First-principles data

At the PBEsol-1/2 level, cubic thallium vanadium sulfide (Tl3VS4) in I-43m, #217 (lattice parameters and atomic positions from r2SCAN+rVV10) shows a calculated minimum vertical gap between the valence and conduction bands of 2.38 eV. As measured, it has an optical gap of 1.8 eV (optical transmittance edge).

At the hybrid DFT (HSE06) level, Ca2AlOsO6 in P21/c shows a calculated minimum vertical gap between the valence and conduction bands of 2.41 eV.

At the hybrid DFT (HSE06) level, α-MnMoO4 shows a calculated minimum vertical gap between the valence and conduction bands of 3.36 eV.

According to hybrid DFT (HSE06), cubic rubidium potassium chromium hydride (RbK2CrH6) in Fm-3m, #225 has a calculated minimum vertical gap between the valence and conduction bands of 4.77 eV.

At the hybrid DFT (HSE06) level, Y2ZnCrO6 in P-1 shows a calculated minimum vertical gap between the valence and conduction bands of 2.31 eV.

At the hybrid DFT (HSE06) level, tetragonal strontium yttrium copper oxide (Sr2YCu3O6) in P4/mmm, #123 shows a calculated minimum vertical gap between the valence and conduction bands of 3.33 eV.

At the hybrid DFT (HSE06) level, rhombohedral UHTe2 in R3m, #160 shows a calculated minimum vertical gap between the valence and conduction bands of 0.87 eV.

According to hybrid DFT (HSE06), tetragonal BiSbOS2 in P4/nmm, #129 has a calculated minimum vertical gap between the valence and conduction bands of 0.48 eV.

According to r2SCAN+rVV10, monoclinic rubidium mercury tin telluride (Rb2Hg2SnTe4) in C2/m, #12 has a calculated minimum vertical gap between the valence and conduction bands of 0.82 eV and a calculated band gap including spin-orbit coupling of 0.36 eV.

At the r2SCAN+rVV10 level, C16H16Cl2N4 in P-1 shows a calculated minimum vertical gap between the valence and conduction bands of 2.91 eV.

According to hybrid DFT (HSE06), tetragonal KNaSeO4 in I-4, #82 has a calculated minimum vertical gap between the valence and conduction bands of 5.90 eV and a calculated band gap including spin-orbit coupling of 5.87 eV.

According to r2SCAN+U, orthorhombic vanadium oxide (VO2) in Pca2_1, #29 has a calculated minimum vertical gap between the valence and conduction bands of 0.70 eV.

According to r2SCAN+rVV10, monoclinic cesium rubidium silver phosphide (CsRbAgP) in P2_1/m, #11 has a calculated minimum vertical gap between the valence and conduction bands of 1.26 eV.

According to hybrid DFT (HSE06), orthorhombic K2TiSeS2 in Cmcm, #63 has a calculated minimum vertical gap between the valence and conduction bands of 1.85 eV and a calculated band gap including spin-orbit coupling of 1.85 eV.

At the r2SCAN+rVV10 level, monoclinic C10H6Cl4CuI2N2 in C2/m, #12 shows a calculated minimum vertical gap between the valence and conduction bands of 1.52 eV and a calculated band gap including spin-orbit coupling of 1.48 eV.

At the hybrid DFT (HSE06) level, triclinic Te17Se12 in P1, #1 shows a calculated minimum vertical gap between the valence and conduction bands of 1.03 eV, a calculated band gap including spin-orbit coupling of 0.88 eV and a calculated direct band gap with SOC of 0.92 eV.

At the hybrid DFT (HSE06) level, hexagonal francium tin antimonide (FrSnSb) in P6_3mc, #186 shows a calculated minimum vertical gap between the valence and conduction bands of 0.51 eV, a calculated band gap including spin-orbit coupling of 0.25 eV and a calculated direct band gap with SOC of 0.28 eV.

At the CAM-B3LYP level, cubic yttrium platinum antimonide (YPtSb) in F-43m, #216 (structure relaxed at the r²SCAN level) shows a calculated minimum vertical gap between the valence and conduction bands of 2.88 eV. When it is measured, the band gap is 0.16 eV (high-temperature resistivity).

According to hybrid DFT (HSE06), orthorhombic Sr2GeO4 in Fddd, #70 has a calculated minimum vertical gap between the valence and conduction bands of 5.35 eV and a calculated band gap including spin-orbit coupling of 5.23 eV.

According to hybrid DFT (HSE06), orthorhombic lanthanum aluminum carbide (LaAl3C3) in Pnma, #62 has a calculated minimum vertical gap between the valence and conduction bands of 0.61 eV and a calculated band gap including spin-orbit coupling of 0.44 eV.

According to hybrid DFT (HSE06), orthorhombic SrHF in Pnma, #62 has a calculated minimum vertical gap between the valence and conduction bands of 5.09 eV and a calculated band gap including spin-orbit coupling of 4.90 eV.

According to r2SCAN+U, tetragonal Ba2Cu2AmNbO8 in P4/mmm, #123 has a calculated minimum vertical gap between the valence and conduction bands of 0.18 eV and a calculated band gap including spin-orbit coupling of 0.00 eV.

At the hybrid DFT (HSE06) level, tetragonal GdCuOSe in P4/nmm, #129 shows a calculated minimum vertical gap between the valence and conduction bands of 2.45 eV.

At the hybrid DFT (HSE06) level, monoclinic potassium protactinium fluoride (K3PaF7) in Cm, #8 shows a calculated minimum vertical gap between the valence and conduction bands of 3.02 eV.

At the GW (G0W0@r2SCAN) level, monoclinic lanthanum niobium oxide (LaNb3O9) in P2_1/m, #11 shows a calculated minimum vertical gap between the valence and conduction bands of 4.12 eV, a quasiparticle weight at the valence band maximum of 0.73, a renormalisation factor Z at the conduction-band minimum of 0.78, a calculated band gap including spin-orbit coupling of 4.08 eV and a calculated direct band gap with SOC of 4.12 eV. Experimentally, LaNb3O9 (perovskite) has a band gap of 3.22 eV.

According to hybrid DFT (HSE06), orthorhombic barium lanthanum gallium oxide (BaLaGaO4) in P2_12_12_1, #19 has a calculated minimum vertical gap between the valence and conduction bands of 5.66 eV and a calculated band gap including spin-orbit coupling of 5.64 eV.

According to hybrid DFT (HSE06), RbNaY2F8 in Pmmm has a calculated minimum vertical gap between the valence and conduction bands of 8.94 eV and a calculated band gap including spin-orbit coupling of 8.61 eV.

At the hybrid DFT (HSE06) level, monoclinic calcium yttrium protactinium antimonide (Ca2YPaSb4) in P2/m, #10 shows a calculated minimum vertical gap between the valence and conduction bands of 0.41 eV, a calculated band gap including spin-orbit coupling of 0.27 eV and a calculated direct band gap with SOC of 0.27 eV.

According to hybrid DFT (HSE06), RbEuS2 in R-3m has a calculated minimum vertical gap between the valence and conduction bands of 1.44 eV.

According to hybrid DFT (HSE06), monoclinic SiO2 in C2/m, #12 has a calculated minimum vertical gap between the valence and conduction bands of 7.65 eV. As measured, SiO2 (P42/mnm) has an optical gap of 8.75 eV (single crystal, 290 K, optical absorption threshold).

According to hybrid DFT (HSE06), AgCuGa2Te2Se2 in C2 has a calculated minimum vertical gap between the valence and conduction bands of 1.19 eV and a calculated band gap including spin-orbit coupling of 1.03 eV.

According to hybrid DFT (HSE06), monoclinic Ca2CuTeO6 in P2_1/c, #14 has a calculated minimum vertical gap between the valence and conduction bands of 3.15 eV and a calculated band gap including spin-orbit coupling of 3.14 eV.